1. MgGa3 in I4/mmm, No. 139: DFT-r2SCAN E above hull 90 meV atom⁻¹, atomisation energy per atom 2.59 eV/atom, D(EF) 0.33 per eV per atom, bare linear specific-heat coefficient γb 3.08 mJ/(mol K²), volumetric mass density 5.43 g/cm³
2. MgTiZn2 in Fm-3m, No. 225: DFT-r2SCAN E above hull 100 meV atom⁻¹, atomisation energy per atom 2.45 eV/atom, D(EF) 0.40 per eV per atom, bare linear specific-heat coefficient γb 3.76 mJ/(mol K²), volumetric mass density 5.31 g/cm³
3. HfZr2Zn3 in P4/mmm, No. 123: DFT-r2SCAN E above hull 10 meV atom⁻¹, atomisation energy per atom 3.99 eV/atom, D(EF) 0.16 per eV per atom, bare linear specific-heat coefficient γb 2.28 mJ/(mol K²), volumetric mass density 8.52 g/cm³, formation energy E_f calculated with spin–orbit coupling (SOC) -0.296 eV/atom
4. La2Zn2Si3 in Cmcm: DFT-r2SCAN E above hull 104 meV atom⁻¹, atomisation energy per atom 4.11 eV/atom, D(EF) 0.35 per eV per atom, bare linear specific-heat coefficient γb 5.74 mJ/(mol K²), volumetric mass density 5.68 g/cm³
5. Ac2Ni2I in P-6m2: r2SCAN+rVV10 E above hull 0.0 meV atom⁻¹, atomisation energy per atom 4.53 eV/atom, D(EF) 0.78 per eV per atom, bare linear specific-heat coefficient γb 9.20 mJ/(mol K²), volumetric mass density 8.28 g/cm³, formation energy E_f calculated with spin–orbit coupling (SOC) -0.738 eV/atom
6. ScZr2Al in Cmcm: DFT-r2SCAN E above hull 40 meV atom⁻¹, atomisation energy per atom 5.01 eV/atom, D(EF) 1.04 per eV per atom, bare linear specific-heat coefficient γb 9.80 mJ/(mol K²), volumetric mass density 5.00 g/cm³
7. RuAgSn4 in I4/mcm, No. 140: DFT-r2SCAN E above hull 56 meV atom⁻¹, atomisation energy per atom 3.74 eV/atom, D(EF) 0.39 per eV per atom, bare linear specific-heat coefficient γb 5.52 mJ/(mol K²), volumetric mass density 8.84 g/cm³, formation energy E_f calculated with spin–orbit coupling (SOC) -0.032 eV/atom
8. Y6SbAs3Se2 in C2/m: r2SCAN+rVV10 E above hull 15 meV atom⁻¹, atomisation energy per atom 5.50 eV/atom, D(EF) 0.29 per eV per atom, bare linear specific-heat coefficient γb 8.0 mJ/(mol K²), volumetric mass density 5.73 g/cm³, formation energy E_f calculated with spin–orbit coupling (SOC) -1.876 eV/atom
9. La14Co3Pt6 in P3m1, No. 156: DFT-r2SCAN E above hull 56 meV atom⁻¹, atomisation energy per atom 5.17 eV/atom, D(EF) 0.93 per eV per atom, bare linear specific-heat coefficient γb 50.6 mJ/(mol K²), volumetric mass density 8.56 g/cm³, formation energy E_f calculated with spin–orbit coupling (SOC) -0.664 eV/atom
10. BaCuZnGe2 in I-4m2: DFT-r2SCAN E above hull 29 meV atom⁻¹, atomisation energy per atom 3.43 eV/atom, D(EF) 0.31 per eV per atom, bare linear specific-heat coefficient γb 3.70 mJ/(mol K²), volumetric mass density 6.60 g/cm³
11. La5Sn3P in P6_3/mcm, No. 193: DFT-r2SCAN E above hull 5 meV atom⁻¹, atomisation energy per atom 4.77 eV/atom, D(EF) 0.14 per eV per atom, bare linear specific-heat coefficient γb 2.88 mJ/(mol K²), volumetric mass density 6.17 g/cm³, formation energy E_f calculated with spin–orbit coupling (SOC) -1.128 eV/atom
12. MoCo10B3 in Fm-3m, No. 225: DFT-r2SCAN E above hull 65 meV atom⁻¹, atomisation energy per atom 5.20 eV/atom, D(EF) 0.53 per eV per atom, bare linear specific-heat coefficient γb 17.4 mJ/(mol K²), volumetric mass density 8.58 g/cm³
13. Pd4P in I4_1/a, No. 88: DFT-r2SCAN E above hull 14 meV atom⁻¹, atomisation energy per atom 4.37 eV/atom, D(EF) 0.40 per eV per atom, bare linear specific-heat coefficient γb 4.70 mJ/(mol K²), volumetric mass density 10.23 g/cm³; vs lab value: Pd4P (amorphous): density = 10.22 g/cm³
14. RuI2Br in Ama2: r2SCAN+rVV10 E above hull 11 meV atom⁻¹, atomisation energy per atom 2.99 eV/atom, D(EF) 0.45 per eV per atom, bare linear specific-heat coefficient γb 4.28 mJ/(mol K²), volumetric mass density 5.82 g/cm³, formation energy E_f calculated with spin–orbit coupling (SOC) -0.213 eV/atom
15. Sr2Pt4CuSn3 in P-4m2, No. 115: DFT-r2SCAN E above hull 44 meV atom⁻¹, atomisation energy per atom 4.74 eV/atom, D(EF) 0.46 per eV per atom, bare linear specific-heat coefficient γb 10.9 mJ/(mol K²), volumetric mass density 10.32 g/cm³, formation energy E_f calculated with spin–orbit coupling (SOC) -0.713 eV/atom
16. BaRuGa2Al in P4/mmm, No. 123: DFT-r2SCAN E above hull 124 meV atom⁻¹, atomisation energy per atom 4.03 eV/atom, D(EF) 0.51 per eV per atom, bare linear specific-heat coefficient γb 5.95 mJ/(mol K²), volumetric mass density 5.97 g/cm³
17. V11Al in Immm, No. 71: DFT-r2SCAN E above hull 16 meV atom⁻¹, atomisation energy per atom 4.66 eV/atom, D(EF) 1.25 per eV per atom, bare linear specific-heat coefficient γb 35.3 mJ/(mol K²), volumetric mass density 5.94 g/cm³
18. Ce3PS2 in Immm, No. 71: DFT-r2SCAN E above hull 0.0 meV atom⁻¹, atomisation energy per atom 5.73 eV/atom, D(EF) 0.60 per eV per atom, bare linear specific-heat coefficient γb 8.58 mJ/(mol K²), volumetric mass density 5.68 g/cm³
19. TiNb4Tc5 in P4/mmm, No. 123: DFT-r2SCAN E above hull 8 meV atom⁻¹, atomisation energy per atom 6.64 eV/atom, D(EF) 0.29 per eV per atom, bare linear specific-heat coefficient γb 6.7 mJ/(mol K²), volumetric mass density 9.57 g/cm³
20. maldonite (Au2Bi): DFT-r2SCAN E above hull 27 meV atom⁻¹, atomisation energy per atom 3.02 eV/atom, D(EF) 0.21 per eV per atom, bare linear specific-heat coefficient γb 1.50 mJ/(mol K²), volumetric mass density 15.49 g/cm³, formation energy E_f calculated with spin–orbit coupling (SOC) 0.058 eV/atom; vs lab value: Sommerfeld coefficient = 2.301 mJ/(mol K²) (by low-temperature heat capacity, on a single crystal), density = 15.46 g/cm³ (maldonite)
21. La3AuAl3Ge2 in P-62m, No. 189: DFT-r2SCAN E above hull 83 meV atom⁻¹, atomisation energy per atom 4.49 eV/atom, D(EF) 0.48 per eV per atom, bare linear specific-heat coefficient γb 10.17 mJ/(mol K²), volumetric mass density 6.66 g/cm³, formation energy E_f calculated with spin–orbit coupling (SOC) -0.754 eV/atom
22. NdNi2Bi2 in P4/nmm, No. 129: DFT-r2SCAN (remark: 4f levels left out) E above hull 127 meV atom⁻¹, D(EF) 0.43 per eV per atom, bare linear specific-heat coefficient γb 5.05 mJ/(mol K²), volumetric mass density 10.45 g/cm³, formation energy E_f calculated with spin–orbit coupling (SOC) -0.313 eV/atom
23. Mg2IrAg in Fm-3m, No. 225: DFT-r2SCAN E above hull 16 meV atom⁻¹, atomisation energy per atom 3.65 eV/atom, D(EF) 0.33 per eV per atom, bare linear specific-heat coefficient γb 3.12 mJ/(mol K²), volumetric mass density 9.04 g/cm³, formation energy E_f calculated with spin–orbit coupling (SOC) -0.274 eV/atom
24. Ca8IrPd2 in Cm, No. 8: DFT-r2SCAN E above hull 72 meV atom⁻¹, atomisation energy per atom 3.26 eV/atom, D(EF) 0.53 per eV per atom, bare linear specific-heat coefficient γb 13.6 mJ/(mol K²), volumetric mass density 3.60 g/cm³, formation energy E_f calculated with spin–orbit coupling (SOC) -0.344 eV/atom
25. Nb6FeSn2 in P-62m: DFT-r2SCAN E above hull 135 meV atom⁻¹, atomisation energy per atom 5.60 eV/atom, D(EF) 0.62 per eV per atom, bare linear specific-heat coefficient γb 13.23 mJ/(mol K²), volumetric mass density 8.61 g/cm³, formation energy E_f calculated with spin–orbit coupling (SOC) -0.069 eV/atom
26. Chevrel-phase LaMo6Se8: DFT-r2SCAN E above hull 0.0 meV atom⁻¹, atomisation energy per atom 4.76 eV/atom, D(EF) 0.51 per eV per atom, bare linear specific-heat coefficient γb 18.0 mJ/(mol K²), volumetric mass density 7.00 g/cm³
27. MnRhPtGa in Pmmm, No. 47: DFT-r2SCAN E above hull 59 meV atom⁻¹, atomisation energy per atom 4.98 eV/atom, D(EF) 0.28 per eV per atom, bare linear specific-heat coefficient γb 2.68 mJ/(mol K²), volumetric mass density 12.32 g/cm³, formation energy E_f calculated with spin–orbit coupling (SOC) -0.672 eV/atom
28. Ca2AuGa4Al3 in P-4m2, No. 115: DFT-r2SCAN E above hull 87 meV atom⁻¹, atomisation energy per atom 3.40 eV/atom, D(EF) 0.22 per eV per atom, bare linear specific-heat coefficient γb 5.1 mJ/(mol K²), volumetric mass density 5.31 g/cm³, formation energy E_f calculated with spin–orbit coupling (SOC) -0.435 eV/atom
29. W7Cr in R-3m: DFT-r2SCAN E above hull 74 meV atom⁻¹, atomisation energy per atom 7.33 eV/atom, D(EF) 0.42 per eV per atom, bare linear specific-heat coefficient γb 8.00 mJ/(mol K²), volumetric mass density 18.02 g/cm³, formation energy E_f calculated with spin–orbit coupling (SOC) 0.078 eV/atom
30. TlReCl6 in R-3, No. 148: r2SCAN+rVV10 E above hull 9 meV atom⁻¹, atomisation energy per atom 3.27 eV/atom, D(EF) 0.58 per eV per atom, bare linear specific-heat coefficient γb 10.88 mJ/(mol K²), volumetric mass density 5.06 g/cm³, formation energy E_f calculated with spin–orbit coupling (SOC) -0.969 eV/atom
31. Ta2AlC MAX phase: DFT-r2SCAN E above hull 5 meV atom⁻¹, atomisation energy per atom 7.37 eV/atom, D(EF) 0.31 per eV per atom, bare linear specific-heat coefficient γb 2.96 mJ/(mol K²), volumetric mass density 11.67 g/cm³, formation energy E_f calculated with spin–orbit coupling (SOC) -0.597 eV/atom; vs lab value: Sommerfeld coefficient = 7.08 mJ/(mol K²) (211 MAX phase, low-temperature heat capacity), density = 11.82 g/cm³ (theoretical density from lattice parameters)
32. Ca2YScTe4 in P2/m, No. 10: r2SCAN+rVV10 E above hull 51 meV atom⁻¹, atomisation energy per atom 4.52 eV/atom, D(EF) 0.49 per eV per atom, bare linear specific-heat coefficient γb 9.12 mJ/(mol K²), volumetric mass density 5.16 g/cm³, formation energy E_f calculated with spin–orbit coupling (SOC) -1.639 eV/atom